DFT results

DFT (PBEsol) gives gamma-vanadium dihydride [Fm3̄m] a density of states within about 0.2 eV of the Fermi energy of 0.456 states/eV per atom, a mean Fermi speed of 3.523 10⁵ m/s, an arithmetic mean of the Voigt and Reuss shear moduli of 96.17 GPa, a VRH Young's modulus of 247.0 GPa, a c11 of 310.7 GPa and a c12 of 130.8 GPa.

DFT (PBEsol) predicts that cubic LiCu₂Si [Fm3̄m] has a density of states within about 0.2 eV of the Fermi energy of 0.222 states/eV per atom, a mean Fermi speed of 10.71 10⁵ m/s, an arithmetic mean of the Voigt and Reuss shear moduli of 61.85 GPa, a VRH Young's modulus of 157.9 GPa, a c11 of 154.2 GPa and a c12 of 99.84 GPa.

DFT (PBEsol) gives β′-CuZn a density of states within about 0.2 eV of the Fermi energy of 0.245 states/eV per atom, a mean Fermi speed of 13.48 10⁵ m/s, a direction-averaged ωp of 9.717 eV and an orientationally averaged ρλ figure of merit of 7.087 10⁻¹⁶ Ω m².

DFT (PBEsol) predicts that orthorhombic CrMoN₂ [Pmm2] has a density of states within about 0.2 eV of the Fermi energy of 0.608 states/eV per atom and a mean Fermi speed of 3.612 10⁵ m/s.

PBE+D3(BJ) gives a (101̄0)-oriented rhombohedral Al₂NP surface [R3̄m] (4.6-Å-thick slab) (remark: doubtful: the k-mesh, or the interpolation on it, may be too coarse) a density of states within about 0.2 eV of the Fermi energy of 0.311 states/eV per atom.

DFT (PBEsol) predicts that hcp elemental cadmium has a density of states within about 0.2 eV of the Fermi energy of 0.220 states/eV per atom, a mean Fermi speed of 14.26 10⁵ m/s, a direction-averaged ωp of 8.044 eV, an in-plane Drude plasma frequency of 7.816 eV, an intraband plasma frequency ωp (E ∥ c) of 8.483 eV and an orientationally averaged ρλ figure of merit of 11.96 10⁻¹⁶ Ω m².

DFT (LDA) gives tetragonal CaRh₂Ge₂ [I4/mmm] (in the CaRh₂Si₂ lattice) a density of states within about 0.2 eV of the Fermi energy of 0.308 states/eV per atom.

TPSS gives orthorhombic NbMo [Cmme] a density of states within about 0.2 eV of the Fermi energy of 0.652 states/eV per atom and a mean Fermi speed of 6.141 10⁵ m/s.

DFT (r2SCAN) predicts that tetragonal W₃Ta [P4₂/mmc] (in the W₃Mo lattice) has a density of states within about 0.2 eV of the Fermi energy of 0.585 states/eV per atom.

DFT (PBEsol) gives hexagonal NaIn₂ [P6₃/mmc] a density of states within about 0.2 eV of the Fermi energy of 0.324 states/eV per atom, an arithmetic mean of the Voigt and Reuss shear moduli of 11.69 GPa, a VRH Young's modulus of 30.80 GPa, a c11 of 64.12 GPa, a c12 of 22.74 GPa and a c13 of 21.67 GPa.

DFT (PBE) predicts that hexagonal AgAl [P6̄m2] has a density of states within about 0.2 eV of the Fermi energy of 0.258 states/eV per atom and a mean Fermi speed of 9.910 10⁵ m/s.

DFT (PBEsol) gives orthorhombic Ni₂GeSi [Pmm2] a density of states within about 0.2 eV of the Fermi energy of 0.295 states/eV per atom, a mean Fermi speed of 5.890 10⁵ m/s, an arithmetic mean of the Voigt and Reuss shear moduli of 63.16 GPa, a VRH Young's modulus of 168.9 GPa, a direction-averaged ωp of 5.340 eV and an orientationally averaged ρλ figure of merit of 12.62 10⁻¹⁶ Ω m².

SCAN predicts that BaScGa8 [C2/m] (remark: doubtful) has a density of states within about 0.2 eV of the Fermi energy of 0.357 states/eV per atom.

DFT (PBEsol) gives hexagonal PtAl₃ [P6̄m2] (remark: doubtful) a density of states within about 0.2 eV of the Fermi energy of 0.354 states/eV per atom.

DFT (r2SCAN) gives hexagonal close-packed zinc metal a density of states within about 0.2 eV of the Fermi energy of 0.178 states/eV per atom, a mean Fermi speed of 14.46 10⁵ m/s, a direction-averaged ωp of 9.177 eV, an in-plane Drude plasma frequency of 8.067 eV, an intraband plasma frequency ωp (E ∥ c) of 11.07 eV and an orientationally averaged ρλ figure of merit of 9.610 10⁻¹⁶ Ω m². In the lab, it shows a plasma energy of 10 eV.

DFT (PBEsol) predicts that trigonal Pb₂ZnSeTe₂ [P3̄m1] (remark: doubtful) has a density of states within about 0.2 eV of the Fermi energy of 0.040 states/eV per atom.

r2SCAN+D3(BJ) gives an isolated sheet of GaCBr (parallel bilayer, Br-on-Ga stacking) (remark: doubtful) a density of states within about 0.2 eV of the Fermi energy of 0.126 states/eV per atom.

WC gives tetragonal Nb₂ZrTiN₄ [P4mm] a density of states within about 0.2 eV of the Fermi energy of 0.431 states/eV per atom.

DFT (PBEsol) gives tetragonal PtAg [P4/mmm] (in the PtZn lattice) a density of states within about 0.2 eV of the Fermi energy of 0.810 states/eV per atom, a mean Fermi speed of 4.633 10⁵ m/s, a c11 of 371.4 GPa, a c12 of 310.8 GPa, a c13 of 360.4 GPa and a c33 of 364.3 GPa.

DFT (PBE) gives hexagonal cobalt monotelluride (CoTe) [P6₃/mmc] (remark: doubtful) a density of states within about 0.2 eV of the Fermi energy of 0.850 states/eV per atom and a mean Fermi speed of 3.187 10⁵ m/s.

DFT (PBE) predicts that TiS2 [I41/amd] (remark: doubtful) has a density of states within about 0.2 eV of the Fermi energy of 0.148 states/eV per atom.

DFT (PBE) gives L12 Ni₃Pd a density of states within about 0.2 eV of the Fermi energy of 1.690 states/eV per atom, a mean Fermi speed of 2.566 10⁵ m/s, a spin polarisation near the Fermi level of -79.54 %, a largest local spin magnetic moment μ_spin of 0.774 μ_B, an arithmetic mean of the Voigt and Reuss shear moduli of 82.05 GPa and a VRH Young's modulus of 214.3 GPa.

r2SCAN+rVV10 predicts that Ge2SiC [P-4m2] has a density of states within about 0.2 eV of the Fermi energy of 0.043 states/eV per atom.

DFT (PBEsol) gives Hf2Al [I4/mcm] a density of states within about 0.2 eV of the Fermi energy of 1.013 states/eV per atom, a direction-averaged ωp of 3.676 eV, an in-plane Drude plasma frequency of 3.168 eV, an intraband plasma frequency ωp (E ∥ c) of 4.523 eV, an orientationally averaged ρλ figure of merit of 12.67 10⁻¹⁶ Ω m² and a basal-plane ρλ of 16.47 10⁻¹⁶ Ω m².

DFT (PBEsol) predicts that tetragonal CaNi₂Si₂ [I4/mmm] has a density of states within about 0.2 eV of the Fermi energy of 0.573 states/eV per atom, an arithmetic mean of the Voigt and Reuss shear moduli of 58.28 GPa, a VRH Young's modulus of 149.6 GPa, a c11 of 200.0 GPa, a c12 of 52.37 GPa and a c13 of 87.63 GPa.

DFT (r2SCAN) predicts that AlB2-type zirconium boride (-0.5% isotropic strain within the (101̄0) plane) has a density of states within about 0.2 eV of the Fermi energy of 0.099 states/eV per atom, an E_strain of 0.976 meV/atom and a mean in-plane stress σ∥ (positive = tensile) of -3.076 GPa.

DFT (PBEsol) gives a film, in (010) orientation, of InPb (parent-cubic {110} orientation, with a thickness of about 10 Å) (remark: doubtful) a density of states within about 0.2 eV of the Fermi energy of 0.530 states/eV per atom.

DFT (r2SCAN) predicts that B32 lithium aluminide (at a pressure of 10 GPa) has a density of states within about 0.2 eV of the Fermi energy of 0.123 states/eV per atom and an orientationally averaged ρλ figure of merit of 38.93 10⁻¹⁶ Ω m².

DFT (r2SCAN) predicts that cubic molybdenum (Mo) [Im3̄m] has a density of states within about 0.2 eV of the Fermi energy of 0.562 states/eV per atom, a mean Fermi speed of 8.408 10⁵ m/s, a direction-averaged ωp of 8.677 eV and an orientationally averaged ρλ figure of merit of 6.216 10⁻¹⁶ Ω m². Experimentally, it has a plasma energy of 7.2 eV (295 K, Drude fit). Experimentally, Mo (Im-3m) has a product of resistivity and mean free path of 6.2 10⁻¹⁶ Ω m² (film, 295 K, by Fuchs' model, Fuchs-Sondheimer fit of resistivity against thickness).

RPBE gives B11 ZrAg [P4/nmm] (at a pressure of 12 GPa) a density of states within about 0.2 eV of the Fermi energy of 0.537 states/eV per atom and a mean Fermi speed of 5.162 10⁵ m/s.

DFT (PBE) predicts that hexagonal TaVC₂ [P6̄m2] (in the TaNbC₂ lattice) has a density of states within about 0.2 eV of the Fermi energy of 0.655 states/eV per atom and a mean Fermi speed of 3.897 10⁵ m/s.

WC predicts that trigonal Au₂CuIn [P3m1] (remark: doubtful) has a density of states within about 0.2 eV of the Fermi energy of 0.251 states/eV per atom.